1. SiC in Pnnm, at 3 GPa: DFT-LDA cell volume per atom 10.5 Å³ per atom [measured: SiC (R3m) at ambient pressure: volume = 10.35 Å³/atom (diffraction)]
2. RbC8 in Fddd: HSE06 hybrid DFT formation energy per atom -0.03 eV per atom [measured: formation enthalpy = -11.6 kcal/mol (298 K)]
3. Nb4Se8Te2Ti in P3m1: r2SCAN+rVV10 crystal density 6.263 g/cm^3, average nearest-neighbor distance 2.620 Å, unit cell dimension a 3.542 Å, cell length c 31.89 Å, mean distance between the niobium site and the 6 closest atoms 2.654 Å
4. ZrSiO4 in I41/amd, La on Zr's site next to Y on Zr's site: HSE06 hybrid DFT (remark: a lower state of La_Zr–Y_Zr(+1) may be missing) pairing energy (energy cost of separating the pair) for (La_Zr–Y_Zr)^+1 formed from La_Zr^+1 + Y_Zr^0 0.26 eV
5. NaCaLa6Al12Th8Si12O20 in R-3m: r2SCAN meta-GGA crystal density 5.62 g/cm^3, energy relative to competing phases 126 meV atom⁻¹, cohesive energy of the solid 6.02 eV per atom, density of states at the Fermi energy 0.05 per eV per atom
6. Mo4Nb3V in Pmmm: r2SCAN meta-GGA computed band gap 0.00 eV
7. C8MnTa7 in Fm-3m: r2SCAN meta-GGA B_0 298 GPa
8. BiPd2Te3 in P-3m1: r2SCAN+rVV10 cell volume per atom 25.1 Å³ per atom
9. Ti2WSi2 in P4/mbm: HISS electronic density of states near the Fermi level (within about 0.4 eV) 0.302 states/eV per atom
10. Hg2Sn2TeSSe2 in Cm: rev-vdW-DF2 cell volume per atom 26.7 Å³ per atom
11. SrThV2O8 in I-4: r2SCAN+U cell volume per atom 13.2 Å³ per atom
12. Ag3S4Sb in I-42m, Ag vacancy diffusion, ion charge: 1, path: the easiest: r2SCAN on a learned potential's paths migration energy barrier 0.40 eV
13. Al4As3B2N3 in P3m1: r2SCAN+rVV10+SOC electronic density of states near the Fermi level (within about 0.4 eV) 0.179 states/eV per atom
14. Rb2In2(Te4O10)(TeO3)2 in P-1, O vacancy, site 2i at 0.27 0.89 0.15, in the growth that favours it most: r2SCAN with HSE06 band edges (remark: further charges may be stable) energy of formation for net charge +2 with the electron chemical potential at the VBM -2.54 eV, energy of formation for net charge +1 with the electron chemical potential at the VBM -0.66 eV, energy of formation for net charge 0 with the electron chemical potential at the VBM 1.56 eV
15. alpha-P2Zn3, Ru_Zn (site 3 of 3), 1 in 24: r2SCAN meta-GGA computed electronic gap between occupied and empty levels 0.000 eV
16. FHNiO in R3m, Pd_Ni, 1 in 7: PBEsol+SOC max. atomic spin moment m_s 1.591 μ_B, magnitude of the largest atomic orbital magnetic moment 0.239 μ_B
17. BiIrO4 in P21/c: r2SCAN meta-GGA net magnetization 0.00 Bohr magnetons per atom
18. Ag2BaPt3 in P6/mmm: r2SCAN meta-GGA formation energy per atom -0.47 eV per atom
19. Br6Cs2MgMn in R-3m: r2SCAN+U+rVV10 Cs 5p orbital occupancy per atom 6.0, cesium 5p band centre (filled states only, valence band top at zero) -6.96 eV, Mn 3d orbital occupancy per atom 5.2, manganese 3d band centre (filled states only, valence band top at zero) -3.26 eV, Br 4p orbital occupancy per atom 5.7, bromine 4p band centre (filled states only, valence band top at zero) -1.80 eV
20. Ga5RuU in P4/mmm: r2SCAN meta-GGA crystal density 9.03 g/cm^3
21. CaMgYZn in P4mm: r2SCAN meta-GGA average QTAIM atomic volume of Ca 16.7 Å³, average QTAIM atomic volume of Y 21.1 Å³, average QTAIM atomic volume of Mg 33.8 Å³, average QTAIM atomic volume of Zn 33.6 Å³
22. K2La2Ti3O10 in I4/mmm, holes: r2SCAN with spin–orbit coupling thermopower at 900 K for a doping level of 1e+18 cm⁻³ 843 μV/K, thermopower at 900 K for a doping level of 1e+19 cm⁻³ 645 μV/K, thermopower at 900 K for a doping level of 1e+20 cm⁻³ 446 μV/K, thermopower at 900 K for a doping level of 1e+21 cm⁻³ 247 μV/K
23. perovskite YGaO3 in Pnma, Ga on Y's site: r2SCAN with HSE06 band edges (remark: further charges may be stable) PL FWHM (300 K, hole capture, initial charge -2) 0.72 eV
24. Ge2Ni6Y3 in Im-3m: r2SCAN meta-GGA reflectivity for light of wavelength 450 nm 46 %, reflectivity for light of wavelength 550 nm 65 %, reflectivity for light of wavelength 633 nm 66 %, reflectivity for light of wavelength 650 nm 66 %